U2Ti (P6/mmm, Z = 1, 298 K) by measurement -> unit-cell volume 57.47 Å³
CaSiN2 (Pbca, Z = 16, 150 K, X-ray diffraction) by measurement -> unit-cell volume 775.1 Å³